Compound	Space group	System	Functional	Result	experimental value
B2 RuGa	Pm-3m	under 6 GPa	DFT-PBEsol	density of electronic states g(E) within roughly 0.2 eV on either side of the Fermi level 0.855 states/eV per atom; mean Fermi speed 4.957 10⁵ m/s; unscreened plasma energy averaged over polarisation directions 7.676 eV; direction-averaged ρλ 5.631 10⁻¹⁶ Ω m²	-
TaRuH	Pmma	-	r2SCAN+rVV10	cell volume per atom 11.0 A^3/atom	-
rock salt PbTe	-	-	DFT-PBE	Poisson's ratio (Voigt–Reuss–Hill average) 0.245; longitudinal acoustic velocity (polycrystalline average) 3.028 km s⁻¹; S-wave velocity of the polycrystalline material 1.760 km s⁻¹; Debye temperature (elastic) 177.3 K	Poisson's ratio 0.26, longitudinal speed of sound 2900 m/s (NaCl type), transverse speed of sound 1610 m/s (300 K, ultrasonic pulse-echo), Debye temperature 135.2 K (rocksalt, powder X-ray diffraction)
ThNi2Si2	I4/mmm	-	DFT-r2SCAN	D_calc 8.54 g/cc; formation energy ΔEcp relative to the most competing phases 14 meV atom⁻¹; cohesive energy Ec 5.77 eV atom⁻¹; electronic density of states at the Fermi level N(EF) 0.51 per eV per atom	density 8.49 g/cm³ (ThCr2Si2 type, X-ray density, X-ray diffraction)
OsPS	P21/c	-	DFT-HSE06	calculated electronic band gap 2.26 eV	-
HfSiO4	F-43m	-1% biaxial strain parallel to (001)	DFT-PBE	total (electronic + ionic) dielectric constant 3.9	unstrained HfSiO4 (I41/amd): static permittivity 9.71 (powder, LCR meter at 1 MHz)
HfWC	P3m1	-	PET-OMat-S (machine-learned potential)	elastic stiffness constant C44 92.23 GPa; Poisson's ratio (Voigt–Reuss–Hill average) 0.291; longitudinal acoustic velocity (polycrystalline average) 4.963 km s⁻¹; S-wave velocity of the polycrystalline material 2.693 km s⁻¹; Debye temperature (elastic) 370.0 K	-
YZrSb	I4/mmm	(001) surface	PET-MAD (on structures that it relaxed, not DFT)	N2 dissociation barrier starting from the gas-phase molecule, with energies and relaxed structures from a machine-learned interatomic potential 2.94 eV; activation energy for N2* dissociation (ML potential energies and geometries) 3.37 eV	-
B3N2As	I-4m2	uniaxial strain ε = -1% along [100]	DFT-HSE06	calculated minimum vertical band gap 1.722 eV	-
CaSnF6	R-3	-	DFT-r2SCAN	D_calc 3.32 g/cc; cohesive energy Ec 4.65 eV atom⁻¹	-
K3GaF6	Fm-3m	-	DFT-PBE	D_calc 2.87 g/cc; formation energy ΔEcp relative to the most competing phases 18 meV atom⁻¹; cohesive energy Ec 4.00 eV atom⁻¹	-
tetragonal GeO2	-	-1.2% biaxial strain parallel to (001)	SCAN	calculated electronic band gap 2.32 eV	unstrained GeO2 (rutile, P42/mnm): band gap 4.68 eV
MgMn2H4	Fd-3m	-	DFT-r2SCAN	D_calc 3.98 g/cc; cohesive energy Ec 2.56 eV atom⁻¹; electronic density of states at the Fermi level N(EF) 0.287 per eV per atom	-
Ba2Nb3O9	P4/mmm	-	DFT-r2SCAN	E_f -3.10 eV atom⁻¹	-
TlFeSe2	I-4m2	-	DFT-HSE06	calculated electronic band gap 1.24 eV	TlFeSe2 (C2/m): band gap 0.68 eV (electrical conductivity vs temperature)
ZrTi2S6	-	sheet	r2SCAN+rVV10	hole eff. mass (directional harmonic avg.) 0.188 mₑ	-
PtZnGe	P42/mmc	-	r2SCAN with the coupling to phonons	Sommerfeld constant γ from r2SCAN 4.85 mJ/(mol K²)	-
La4Th	I4/mmm	-	r2SCAN+rVV10	calculated electronic band gap 0.00 eV	-
WTiSe4	-	freestanding sheet	DFT-PBEsol	lowest optical phonon frequency at Γ (imaginary shown as negative) 95.32 cm⁻¹	-
Li6CaMg2O6	R-3	-	DFT-r2SCAN	E_f -2.35 eV atom⁻¹	-
Ca2N	R-3m	-	DFT-PBEsol	ρλ figure of merit for basal-plane transport 21.95 10⁻¹⁶ Ω m²; ρ × λ parallel to the c axis 249.7 10⁻¹⁶ Ω m²	-
Be	P63/mmc	(0001) surface	DFT-r2SCAN	workfunction 5.39 eV	work function 5.1 eV (single crystal, (0001) face, photoelectric)
CsTl2Cl3	Cmcm	-	DFT-PBE	net magnetic moment μ 0.00 μB/atom	-
Th2MoC2	I4/mmm	-	DFT-r2SCAN	E_f -0.22 eV atom⁻¹	-
Li2PdGa	F-43m	-	DFT-PBEsol	D_calc 5.805 g/cc; ⟨dNN⟩ 2.604 Å; a-axis lattice constant 6.013 Å; Pd-site bond length averaged over the 8 nearest neighbours 2.604 Å	-
Li2CrO3	Immm	-	DFT-HSE06	calculated minimum vertical gap between the valence and conduction bands 1.18 eV; D_calc 3.91 g/cc	-
SrGa2Br5Cl	P212121	-	DFT-HSE06	calculated electronic band gap 4.45 eV	-
CrVO3	R3c	double counting: following, kelvin: 600	PBEsol+DMFT at 600 K, paramagnetic	paramagnetic DFT+DMFT gap 0.8 eV; largest dynamically screened local magnetic moment along a single axis in the paramagnetic phase (DMFT) 2.9 Bohr magnetons; max. local √⟨m_z²⟩ (DMFT) 3.02 Bohr magnetons	-
MnCN2	P63/mmc	-	DFT-HSE06	net magnetic moment μ 0.00 μB/atom	-
InAlS3	R3c	+2% biaxial strain parallel to (0001)	GLLB-SC	hole eff. mass (directional harmonic avg.) 0.782 mₑ	-
CaMg2	P6/mmm	-	MACE-MPA-0 (machine-learned potential)	E_f -0.04 eV atom⁻¹	CaMg2 (P63/mmc): formation enthalpy -39.4 kJ/mol (by acid solution calorimetry)
LiMnF4	P21212	-	r2SCAN+U	D_calc 3.57 g/cc	-